Simulation summary

r2SCAN meta-GGA predicts that BaTeO4 (Pbcn) has a volume of 17.2 Å³/atom. In the lab, BaTeO4 (P21/c) shows a volume of 16.71 Å³/atom (295 K, diffraction).
r2SCAN meta-GGA gives S2Sn (Fd-3m) a volume of 23.7 Å³/atom.
r2SCAN+U predicts that a random alloy of LaTi0.75Co0.25O3 (Pnma) has a volume of 12.5 Å³/atom.
r2SCAN+rVV10 gives CuO5SbZr (Cc) a volume of 11.5 Å³/atom.